## Na2UO2(P2O7) (Pna21), interstitial O, in the growth that favours it most
r2SCAN with HSE06 band edges results
formation energy with Fermi level at valence band top (charge +2): 1.46 eV
formation energy with Fermi level at valence band top (charge +1): 1.27 eV
formation energy with Fermi level at valence band top (charge 0): 2.60 eV
formation energy with Fermi level at valence band top (charge -1): 5.74 eV
formation energy with Fermi level at valence band top (charge -2): 8.58 eV

## orthorhombic Rh2O3(100)/anti-PbCl2-type Cs2S(100)
r2SCAN+rVV10 with HSE06 band edges results
valence offset (film less substrate): -0.19 eV
conduction offset (film less substrate): -0.85 eV

## MnB4 (No. 58), T/K = 300
r2SCAN results
frequency below which heat is carried (50%): 164 cm-1
frequency below which heat is carried (90%): 323 cm-1

## L12 Ni3Si
r2SCAN results
plasma energy: 2.0 eV
root mean square Fermi speed: 0.16 ×10⁶ m/s
coupling weighted logarithmic mean phonon energy: 19 meV
coupling weighted root mean square phonon energy: 25 meV
lambda times mean square phonon energy: 78 meV²
phonon energy below which half of lambda lies: 21 meV

## MoCoPt2 (No. 12)
r2SCAN results
formation energy: -0.26 eV per atom

## CaAu2Bi (No. 38)
r2SCAN results
interband ε2 (3 eV): 8.8
interband ε2 (5 eV): 4.9

## SrV3O7 (No. 59)
PBEsol+U results
static dielectric constant: 8.5

## Hf5Zr (P-62m)
r2SCAN results
remark: metallic, and in good metals electrons carry most of the heat
bulk over shear modulus: 1.86
longitudinal sound speed: 3.92 km/s
transverse sound speed: 2.19 km/s
mean sound speed: 2.44 km/s
Debye temperature: 257 K
minimum lattice thermal conductivity: 0.58 W/(m K)

## Rb3TaS4 (Pnma)
r2SCAN+rVV10 results
rms displacement at 298 K (S, a): 0.147 Å
rms displacement at 298 K (S, b): 0.174 Å
rms displacement at 298 K (S, c): 0.158 Å

## pyrochlore Ca2Ta2O7(100) with a tetragonal BiOF(001) overlayer
r2SCAN+rVV10 results
shortest distance across: 2.07 Å

## FrKNaSb (No. 164)
r2SCAN+rVV10 results
field gradient Vzz (Fr): 0.055 ×10²¹ V/m²
field gradient's asymmetry (Fr): 0.00
field gradient Vzz (K): -0.64 ×10²¹ V/m²
field gradient's asymmetry (K): 0.00
quadrupole coupling size (K): 0.927 MHz
highest NQR line (K): 0.463 MHz

## AlCr5Se8 (No. 216)
r2SCAN results
mean phonon frequency (Al): 285 cm-1
mean phonon frequency (Cr): 209 cm-1
mean phonon frequency (Se): 155 cm-1

## Sc3Sn (Pm-3m)
r2SCAN results
plasma frequency: 3.08 eV
rms Fermi velocity: 3.68 ×10⁵ m/s
resistivity times mean free path: 20.4 ×10⁻¹⁶ Ω m²
spin polarisation of current: 20 %

## 3R-WSe2 (No. 160)
r2SCAN+rVV10 results
rms displacement along one axis at 298 K (W): 0.067 Å
rms displacement along one axis at 298 K (Se): 0.075 Å

## (132)-oriented Ga2AlN3 surface (No. 44)
r2SCAN results
surface energy: 2.20 J/m²

## Zr2Ti4Au3N3 (C2/c)
r2SCAN results
resistivity times mean free path along worst axis: 46.9 ×10⁻¹⁶ Ω m²

## BaRuGa3 (No. 221)
r2SCAN results
bulk modulus: 82 GPa

## MnPt5Si (No. 123)
r2SCAN results
magnetic moment: 0.62 μB per atom

## CsAgZnTe2 (No. 119)
PBEsol results
volume: 30.5 Å³ per atom

## cubic SrS(100) with a L21 Co2MnSn(100) overlayer
r2SCAN+rVV10 results
shortest distance across: 2.46 Å
interface dipole: 1.92 eV

## alpha-cristobalite GeO2, Nb_Ge, 1 of 8 replaced
HSE06 results
calculated widest gap near the Fermi level: 5.401 eV
calculated gap between filled and empty levels: 0.000 eV
measured: undoped GeO2 (rutile, P42/mnm): band gap 4.68 eV (10 K, optical absorption)

## ScZn2Al (No. 40)
r2SCAN results
reflectance (450 nm): 56 %
reflectance (550 nm): 58 %
reflectance (633 nm): 60 %
reflectance (650 nm): 60 %

## Sc3Rh3GeAs2 (No. 189)
r2SCAN results
resistivity times mean free path along worst axis: 25.6 ×10⁻¹⁶ Ω m²

## V5BGe3 (No. 193), C_B, 1 of 4 replaced
LDA results
density of states within about 0.4 eV of the Fermi level: 0.797 states/eV per atom

## Co2AsTe2, nanosheet, 2L, parallel orientation, Te eclipsing Te
HSE06+D3(BJ) results
calculated band gap: 0.00 eV

## AgPb2PuO6 (No. 146)
r2SCAN shifted to the HSE06 gap results
refractive index at long wavelengths: 2.64
electronic permittivity: 6.99
refractive index at 589 nm: 3.02
birefringence at long wavelengths: 0.078
birefringence at 589 nm: 0.088
onset of direct absorption at 1 per μm: 2.34 eV

## Ti8Nb2Ir (No. 12)
r2SCAN results
mean Bader basin volume (Ti): 13.5 Å³
mean Bader basin volume (Nb): 24.1 Å³
mean Bader basin volume (Ir): 29.5 Å³

## C3S2 (No. 64)
HSE06+D3 results
longest distance from S to its first shell of neighbours: 1.542 Å

## Ba2WF8 (No. 12)
r2SCAN+U results
mean Bader basin volume (Ba): 24.5 Å³
mean Bader basin volume (W): 11.7 Å³
mean Bader basin volume (F): 16.6 Å³

## Al2O3 (No. 60), V_Al
r2SCAN with HSE06 band edges results
emission width at 300 K (electron capture at charge -2): 0.82 eV

## Ba2MgAu4Sn3 (No. 115)
r2SCAN results
quadrupole coupling size (Mg): 6.28 MHz
highest NQR line (Mg): 1.89 MHz

## GaN–a-Al0.8Nb0.2O1.7 interface
r2SCAN with hybrid band edges results
remark: a learned potential made the glass
hole barrier: 1.41 eV